Computed values

Calculations on SnGeTe2 (space group R3m) with r2SCAN and r2SCAN+rVV10 yield a maximum polar LO phonon wavenumber of 186 cm^-1.
With r2SCAN+rVV10 with HSE06 band edges, we obtain for V_Er in orthorhombic CsErSe3Zn (space group Cmcm) (under the most favorable growth conditions for the defect) (remark: further charges may be stable) a midgap formation energy of 1.07 eV.
Calculations on Sr2InSbO6 (space group P21/c) with r2SCAN yield a vibrational free energy at 50 K of 58 meV atom⁻¹, a vibrational free energy at 100 K of 56 meV atom⁻¹, a vibrational free energy at 200 K of 45 meV atom⁻¹, a vibrational free energy at 298 K of 25 meV atom⁻¹, a vibrational free energy at 600 K of -72 meV atom⁻¹ and a vibrational free energy at 1000 K of -257 meV atom⁻¹.
With r2SCAN, we obtain for cubic Co4H (space group Pm-3m) a mass density of 8.75 g/cm3, an E_coh per atom of 4.17 eV per atom and a N(EF) of 0.61 per eV per atom.
With r2SCAN, we obtain for triclinic Lu4O12Zr3 (space group P-1) an electronic part of the relative permittivity at the r²SCAN level of 4.30.
With r2SCAN+U shifted to the HSE06 gap, we obtain for Li6Fe5O12 (space group C2) a RI at 589 nm (vibration direction 19° from a) of 2.48, a refractive index at 589 nm for light polarized along b of 3.06 and a RI at 589 nm (11° from the c axis) of 3.86.
Calculations on monoclinic Rb3ScTe3 (space group C2/m) with r2SCAN yield a volume of 46 Å3/atom.
In experiments on MnPt (P4/mmm), the ordered moment is 4.3 μB (powder, for Mn, 295 K, neutron diffraction). With r2SCAN+rVV10, we obtain for CuAu-I-type MnPt a density of states within about 0.4 eV of the Fermi energy of 0.338 states/eV per atom and a maximum spin magnetic moment on a single atom of 4.021 Bohr magnetons.
With HSE06, we obtain for V_Li in ferroelectric LiNbO3 a charge-state transition level (3+/2+) referenced to the VBM of 0.67 eV and a charge-state transition level (3+/2+) under the CBM of 4.45 eV.
With r2SCAN+rVV10 shifted to the HSE06 gap, we obtain for trigonal Cl6NaTcTl (space group P-31c) a n(0) of 1.99, a clamped-ion dielectric permittivity ε(∞) of 3.95, an index of refraction n for 589 nm light of 2.13, an optical birefringence (λ → ∞) of 0.023, an optical birefringence at 589 nm of 0.043 and an energy at which direct absorption first reaches 1 per micrometre of 2.61 eV.
Calculations on cubic Pt2Cm2O7 (space group Fd-3m) with r2SCAN shifted to the HSE06 gap yield a n(0) of 2.50, a clamped-ion dielectric permittivity ε(∞) of 6.27, an index of refraction n for 589 nm light of 2.64, an energy at which direct absorption first reaches 1 per micrometre of 2.90 eV, a computed absorption onset energy minus bandgap of 0.41 eV and an energy at which direct absorption first reaches 10 per micrometre of 3.41 eV.
With r2SCAN+D3(BJ), we obtain for trigonal S6Se4Sn3V2 (space group P3m1) (+1% [11-20] uniaxial strain) (remark: doubtful: the cells may differ in a second way, such as a distortion that only some of them made, so their differences needn't come from the stated change) a density of states within about 0.4 eV of the Fermi energy of 0.275 states/eV per atom.
With rMS-RPBEl, we obtain for C_N in anti-ReO3-type NNa3 (site fraction 1/8) (remark: doubtful: the cell isn't fully relaxed) a density of states within about 0.4 eV of the Fermi energy of 0.649 states/eV per atom.
With r2SCAN, we obtain for tetragonal FMnPSr (space group P4/nmm) a G of 40.1 GPa, a modulus of elasticity of 99.2 GPa, a Poisson's ratio (μ) of 0.24, a mass density of 4.37 g/cm3, a bulk modulus (K) of 62.3 GPa and a universal anisotropy index A^U of 0.22.
With r2SCAN, we obtain for tetragonal Fe5LaP3 (space group P4mm) a maximum on-site magnetic moment of 2.55 Bohr magnetons, a Js of 0.66 T and an absolute DOS spin polarization at EF of 6 %.
As measured, O3SrZr (perovskite, Pnma) has a static permittivity of 30 (ceramic). Calculations on tetragonal O3SrZr with r2SCAN yield a static dielectric constant κ of 45.
Calculations on V_Ag in tetragonal AgCuHgSe4Si (space group I-4) (under the most favorable growth conditions for the defect) with r2SCAN with HSE06 band edges yield a midgap formation energy of 0.42 eV.
With optB88-vdW, we obtain for tetragonal CuIr2Zn (space group P4mm) (-0.75% [100] uniaxial strain) a density of states within about 0.2 eV of the Fermi energy of 0.721 states/eV per atom, a mean Fermi speed of 3.520 10⁵ m/s, a strain energy of 0.598 meV atom⁻¹ and a longitudinal stress in uniaxial tension (+) or compression (−) of -2.088 GPa.
Calculations on D03 CoFe3 (space group Fm-3m) with r2SCAN yield a Fe 3d PDOS at EF (states/eV/Fe atom) of 0.25 and a Co 3d PDOS at EF (states/eV/Co atom) of 0.26.
Calculations on orthorhombic InMg5 (space group Amm2) with r2SCAN yield a computed band gap of 0.0 eV.
With r2SCAN+SOC, we obtain for electrons in the conduction band of orthorhombic Cl3HgNa (space group Pnma) a Seebeck coefficient S at room temperature and doping concentration 1e+18 cm⁻³ of -425 μV/K, a Seebeck coefficient S at room temperature and doping concentration 1e+19 cm⁻³ of -234 μV/K and a Seebeck coefficient S at room temperature and doping concentration 1e+20 cm⁻³ of -83 μV/K.
With r2SCAN+rVV10, we obtain for rhombohedral ordered Hf0.5Ti0.5N (space group R-3m) a volume of 11 Å3/atom.
Calculations on monoclinic HMnO10P3Rb (space group C2/c) with r2SCAN+U yield a TCW of 21 K.
Calculations on monoclinic C5H4ClNO2 (space group P21/c) with r2SCAN+rVV10 yield an occupation n_2p per C atom of 2.6, an occupied C 2p band center relative to the valence band maximum of -5.46 eV, an occupation n_1s per H atom of 0.6, an occupied H 1s band center relative to the valence band maximum of -7.00 eV, an occupation n_2p per O atom of 4.3 and an occupied O 2p band center relative to the valence band maximum of -5.38 eV.
Calculations on cubic In2IrLi (space group Fm-3m) with r2SCAN+rVV10 yield an E_form of -0.4 eV per atom.
Calculations on Ir vacancy in Ti2RhIrAs2 (space group Pm) (site 1b at 0.69 0.5 0.56, in the growth that favours it most) with r2SCAN with HSE06 band edges yield a defect formation energy of the +1 charge state for EF at the valence band edge of 0.74 eV.
Calculations on trigonal GeIr3Te2 (space group P-3m1) with r2SCAN+D4 yield a mass density of 13.38 g/cm3, an energy above the lowest-energy combination of other phases of 474 meV atom⁻¹ and a N(EF) of 0.53 per eV per atom.
With r2SCAN, we obtain for monoclinic As4TiW (space group Cm) a K0 of 133 GPa.
With r2SCAN, we obtain for hexagonal GaN2SV4 (space group P-6m2) a plasma frequency of 2.08 eV, a root-mean-square Fermi velocity of 1.58 ×10⁵ m/s, a product of electrical resistivity ρ and carrier mean free path λ of 21.3 ×10⁻¹⁶ Ω m², a min. plasma freq. of 0.63 eV, a ħω_p (max) of 2.50 eV and a figure of merit ρλ along the optimal transport axis of 14.5 ×10⁻¹⁶ Ω m².
Calculations on orthorhombic Ag2GaInSr (space group Imm2) with PBEsol yield a lowest Γ-point phonon frequency excluding acoustic modes (imaginary reported as negative) of 51.45 cm^-1, an e-ph coupling constant of 0.533 and a conduction-electron mean free path at room temperature of 6.527 nm.
With r2SCAN-L, we obtain for tetragonal Al4Ru2TaTi (space group P4mm) a density of states within about 0.2 eV of the Fermi energy of 0.668 states/eV per atom.
With r2SCAN+U, we obtain for monoclinic Ba2CoO6Ru (space group C2/m) a root-mean-square displacement of ruthenium atoms along a at 298 K of 0.058 Å, a root-mean-square displacement of ruthenium atoms along b at 298 K of 0.059 Å, a root mean square atomic displacement (Ru, ∥ c, 298 K) of 0.058 Å, a root-mean-square displacement of oxygen atoms along a at 298 K of 0.083 Å, a root-mean-square displacement of oxygen atoms along b at 298 K of 0.085 Å and a root mean square atomic displacement (O, ∥ c, 298 K) of 0.085 Å.